DFT results

trigonal Rh3Zn2Ge (P-3m1, No. 164)
functional: r²SCAN
interband contribution to ε2 at 0.5 eV: 51
interband contribution to ε2 at 0.75 eV: 20
interband contribution to ε2 at 1 eV: 20
interband contribution to ε2 at 1.25 eV: 20
interband contribution to ε2 at 1.5 eV: 21
interband contribution to ε2 at 2 eV: 18

rhombohedral CaRuF6 (R-3, No. 148)
functional: r2SCAN and HSE06
low-frequency dielectric constant: 5.1

orthorhombic Ca4Bi2O (Pnma, No. 62), elements: metals
functional: r²SCAN
remark: another defect is cheaper
lowest energy change on exchanging the positions of two dissimilar atoms: 7.58 eV

trigonal MgCdSSe (P3m1, No. 156)
functional: HSE
theoretical largest energy gap near the Fermi level: 2.224 eV
theoretical HOMO-LUMO energy gap ΔEHL: 2.224 eV

monoclinic Co7NiGe4 (C2/m, No. 12)
functional: SevenNet-l3i5 (machine-learned potential)
G_VRH: 40.36 GPa
VRH Young's modulus: 113.5 GPa
isotropic Poisson ratio (VRH): 0.406
aggregate compressional wave velocity VP: 5.305 km/s
aggregate shear-wave velocity VS: 2.114 km/s
Debye temperature from elastic constants: 314.4 K

hexagonal tungsten(IV) sulfide (P-6m2, No. 187)
functional: r2SCAN+rVV10 shifted to the HSE06 gap
zero-frequency electronic refractive index: 3.13
high-frequency dielectric constant ε∞: 9.80
n(589 nm): 3.62
double refraction at long wavelengths: 0.733
589 nm birefringence: 1.242
optical absorption edge at 1 μm⁻¹ (direct transitions only): 2.31 eV
expt.: WS2 (3R, R3m): electronic permittivity 6.8 (along c, 77 K, derived from reflectance at 0.83 um, liquid-nitrogen temperature); WS2 (P63/mmc): size of the birefringence 1.31 (roughly, optically negative, for light of 1,550 nm, by spectroscopic ellipsometry, on exfoliated multilayer flakes); WS2 (layered, uniaxial, P63/mmc): refractive index 2.44 (at 1550 nm, along c, spectroscopic ellipsometry)

tetragonal silver aluminum ditelluride (I-42d, No. 122)
functional: perturbation theory (r2SCAN)
clamped-ion permittivity ε∞ used for AMSET transport calculations: 7.6

Sc2AlN3, slab model of the (100) surface, ~11 Å slab cut parallel to {211} of the cubic parent structure, with Y occupying the outermost Sc sites
functional: HSE12+SOC
remark: doubtful: this k-mesh is coarse for a metal
work function: 2.82 eV

tetragonal MnNi2Au (P4/mmm, No. 123)
functional: r2SCAN + SOC
nickel orbital moment m_orb for S ∥ c: 0.039 μB
gold orbital moment m_orb for S ∥ c: 0.040 μB
local orbital moment on Au for spin quantisation along the a axis: 0.044 μB

orthorhombic Mg2Pd2In (Fdd2, No. 43)
functional: r²SCAN
bare conduction-electron plasma energy Ep: 4.66 eV
smallest principal Drude plasma energy ħω_p: 3.98 eV
ħω of the lowest plasmon: 11.18 eV
negative of the ratio of the real to the imaginary part of the permittivity at 633 nm: 0.73
opaque-surface solar absorptance α_sol: 31 %
luminous transmittance of a 10 nm thick film: 25 %

trigonal Bi4As2Se3 (P-3m1, No. 164)
functional: r2SCAN + SOC
r2SCAN-calculated gap including spin-orbit effects: 0.00 eV

monoclinic La3Mn2Os3O14 (C2, No. 5)
functional: r2SCAN+U
density ρ: 7.73 g/cm3
ΔE vs. competing phases: 13 meV atom⁻¹

tetragonal Pt2AuIn (P4/mmm, No. 123)
functional: r²SCAN
remark: metallic, and in good metals electrons carry most of the heat
Pugh's ductility index (B/G): 3.07
longitudinal acoustic velocity: 3.97 km/s
shear wave velocity: 1.89 km/s
Debye sound velocity vD: 2.13 km/s
Debye temperature θD: 248 K
minimum lattice thermal conductivity: 0.66 W/(m K)

Cu2CdSnTeSe3 (Cm)
functional: GW (G₀W₀@HSE06)
quasiparticle renormalization factor Z at the VBM: 0.73
quasiparticle renormalization factor Z at the CBM: 0.77

Hf2MoO5 (P-1)
functional: HSE
theoretical smallest direct band-gap energy Eg,dir: 2.60 eV

monoclinic CsFeH3CP2O10 (P21/c, No. 14)
functional: r2SCAN+U+rVV10
antiferromagnetic transition temperature: 31 K
MFA critical temperature Tc: 81 K
Curie–Weiss temperature: -82 K
total magnon bandwidth W_mag: 8.4 meV
maximum spin wave speed c_max: 5.4 km/s